When C14F8S2 (space group P21/c) is calculated with HSE06+D3, the mass per unit volume is 1.981 g/cc, the ⟨d_NN⟩ is 1.379 Å, the cell parameter a is 12.35 Å, the unit cell dimension b is 6.373 Å, the lattice parameter c is 8.293 Å and the lattice angle β of the conventional cell is 99.29 °.

We ran DFT-r2SCAN on Mg2Ir2AgZn5 intermetallic (space group P4/mbm) and found that its calculated band gap including spin-orbit coupling is 0.00 eV.

When the (10-17) surface of sodium niobium nitride (NaNbN2) (space group R-3m) (outermost layer half a layer of Na, subsurface N, from the bulk band edges) is calculated with DFT-HSE06, the surface electron affinity (EA) is 1.73 eV.

We ran PET-OMat-S+D3(BJ) (machine-learned potential) on cadmium mercury zinc telluride (CdHgZn2Te4) (space group P-42m) and found that its B_0 is 44 GPa.

We ran DFT-r2SCAN on manganese platinum arsenide (MnPt5As) (space group P4/mmm) and found that its μ_0M_s is 0.50 T and its spin polarization of the density of states at the Fermi level is 21 %. When it is measured, the saturation moment per atom is 0.5059 μB (tetragonal MgPt5As-type, powder, 1.8 K, field-dependent magnetisation).

We ran DFT-r2SCAN on Li5Au5Ge2 (space group R-3m) and found that its closest Au–Ge contact distance is 2.53 Å and its closest Li–Au contact distance is 2.65 Å.

When lithium calcium ruthenium oxide (LiCa2RuO6) (space group I4/m) is calculated with DFT-PBEsol, the D(E) averaged from about 0.2 eV below to about 0.2 eV above E_F is 0.450 states/eV per atom, the DOS spin polarization near E_F is 41.54 % and the largest on-site spin moment is 0.380 μ_B.

When cobalt tin germanide (Co2Sn2Ge) (space group P-3m1) (constrained to the Co2Al2Ge lattice) is calculated with DFT-r2SCAN, the min. optical phonon freq. at Γ (imag. as negative) is 158.0 cm-1.

When the cubic CdSe(100)/cubic LaP(100) interface is calculated with r²SCAN+rVV10 with HSE06 band edges, the valence band offset (film relative to the substrate) is -0.92 eV and the conduction band offset (film relative to the substrate) is 0.40 eV.

When MnFe2CoPt4 (space group P4/mmm) is calculated with DFT-r2SCAN, the cell volume per atom is 14.0 Å^3/atom.

We ran DFT-r2SCAN on tantalum vanadium carbide (TaV2C) (space group Cmcm) and found that its D(E) averaged from about 0.2 eV below to about 0.2 eV above E_F is 0.383 states/eV per atom.

We ran r²SCAN+U on PuRb2I4Cl2 (space group C2/m) and found that its mean Bader basin volume V_Bader of Rb is 31.9 Å3, its mean Bader basin volume V_Bader of Pu is 19.9 Å3, its mean Bader basin volume V_Bader of I is 52.7 Å3 and its mean Bader basin volume V_Bader of Cl is 35.7 Å3.

When cubic K(100) on monoclinic YTaO4(001) is calculated with r²SCAN+rVV10 (remark: this method failed a lab check: work of separation), the work of interfacial separation is 0.433 J m⁻².

When amorphous Si78B13Al9 oxynitride with 71% N is calculated with r²SCAN+rVV10 (remark: a learned potential made the glass), the ion-clamped dielectric constant is 3.50 and the static dielectric constant is 7.21.

We ran r²SCAN+rVV10 on barium strontium lead iodide (BaSr2PbI8) (space group P2/m) and found that its iodine 5p band centre (filled states only, valence band top at zero) is -1.23 eV.

We ran r²SCAN+rVV10 on cubic ScAl3(100) on tetragonal Cu2ZnSiTe4(001) (remark: this method failed a lab check: work of separation) and found that its work of interfacial separation is 1.42 J m⁻².

We ran DFT-r2SCAN on InGaSn3 (space group P21/m) and found that its N(E_F) is 0.44 per eV per atom.

When ordered Ge0.5Sn0.5Te (space group P4/mmm) is calculated with DFT-r2SCAN, the Hill-averaged shear modulus G_H is 35.93 GPa, the VRH-averaged elastic modulus E is 86.16 GPa, the stiffness matrix element C11 is 92.56 GPa, the stiffness matrix element C12 is 48.28 GPa, the stiffness matrix element C13 is 1.54 GPa and the stiffness matrix element C33 is 141.7 GPa.

When lead tin telluride (Pb7SnTe8) (space group Fm-3m) is calculated with GW (G₀W₀@r²SCAN), the calculated energy gap is 0.70 eV.

When AuGa (space group P21/m) (on the lattice of AuAl) is calculated with DFT-r2SCAN, the D(E) averaged from about 0.2 eV below to about 0.2 eV above E_F is 0.227 states/eV per atom, the Hill-averaged shear modulus G_H is 39.60 GPa, the VRH-averaged elastic modulus E is 107.2 GPa, the ν_VRH is 0.353, the polycrystalline longitudinal sound velocity is 3.670 km s⁻¹ and the transverse wave speed c_T in a polycrystalline solid is 1.748 km s⁻¹.

We ran HSE06+SOC on CB electrons in Ba3P3N7 (space group P2/c) and found that its Seebeck coefficient at 600 K and a carrier concentration of 1e+18 cm⁻³ is -721 μV K⁻¹, its Seebeck coefficient at 600 K and a carrier concentration of 1e+19 cm⁻³ is -523 μV K⁻¹, its Seebeck coefficient at 600 K and a carrier concentration of 1e+20 cm⁻³ is -325 μV K⁻¹ and its Seebeck coefficient at 600 K and a carrier concentration of 1e+21 cm⁻³ is -130 μV K⁻¹.

When rubidium bismuth neptunium sulfide (Rb3Bi2NpS6) (space group C2/m) is calculated with r²SCAN+rVV10 shifted to the HSE06 gap, the calculated offset of the absorption onset above the band gap is 0.49 eV, the energy at which direct absorption first reaches 10 per micrometre is 4.02 eV, the α at 589 nm (direct transitions only) is 0.00 per μm and the η_max of an ideal 0.5 μm thick solar cell (direct transitions only) is 10.4 %.

When copper nickel titanium sulfide (Cu2NiTi3S8) (space group R-3m) is calculated with DFT-r2SCAN, the Drude plasma energy ħΩ_p is 0.71 eV, the rms Fermi velocity ⟨v_F²⟩^(1/2) is 2.24 ×10⁵ m/s, the ρλ is 236 ×10⁻¹⁶ Ω m², the smallest principal plasma frequency is 0.70 eV, the ω_p,max is 0.73 eV and the ρ_0λ along the best axis is 211 ×10⁻¹⁶ Ω m².

We ran r²SCAN with HSE06 band edges on crystalline Ru3Ta on amorphous Al2O3 with 4.5 O/nm² between them (remark: a learned potential made the glass; doubtful) and found that its φ_Bp is 3.94 eV.

We ran r²SCAN+U+rVV10 on alpha-MnCl2·4H2O and found that its calculated smallest direct gap is 4.41 eV.

When VWMoRu (space group F-43m) is calculated with DFT-r2SCAN, the number of electrons in occupied 3d states per V atom is 3.8, the band center ε_3d − E_F of occupied V states is -2.50 eV, the number of electrons in occupied 5d states per W atom is 4.8, the band center ε_5d − E_F of occupied W states is -3.54 eV, the number of electrons in occupied 4d states per Mo atom is 5.4 and the band center ε_4d − E_F of occupied Mo states is -2.97 eV.

When strontium nickel tin germanide (SrNiSn2Ge) (space group I4mm) is calculated with SG4, the D(E) averaged from about 0.2 eV below to about 0.2 eV above E_F is 0.298 states/eV per atom.

We ran HSE03 on Bi2Ca3Ba3SbH3 (space group R32) (at a pressure of 8 GPa) and found that its min. optical phonon freq. at Γ (imag. as negative) is 48.04 cm-1.

We ran DFT-r2SCAN on thortveitite-type Sc2Ge2O7 (+3% biaxial strain in (100), no Poisson relaxation) and found that its energy relative to the unstrained structure is 22.37 meV per atom and its direction-averaged in-plane stress σ_ip (positive for tension) is 9.105 GPa.

We ran r²SCAN+rVV10 with HSE06 band edges on the cubic BeSe(110)/HfO2(010) (Pbca) interface, fit 3 and found that its valence band offset (film relative to the substrate) is 3.13 eV and its conduction band offset (film relative to the substrate) is 0.461 eV.

We ran LDA (VWN) on K2SeCl4 (space group I4/mmm) (remark: doubtful) and found that its average electron effective mass is 0.80 m₀.

We ran r²SCAN+rVV10 on rhombohedral PdCoO2(01-15) on cubic Mg2Sn(111) and found that its shortest interatomic distance across the interface is 1.99 Å and its interfacial dipole energy is 0.921 eV.